Calculated properties

O3-NaRhO₂ was studied in HSE06@PBE, where its calculated VBM–CBM gap equals 3.05 eV. When NaRhO2 (R-3m) is measured, the band gap is 1.8 eV (298 K, UV-vis diffuse reflectance).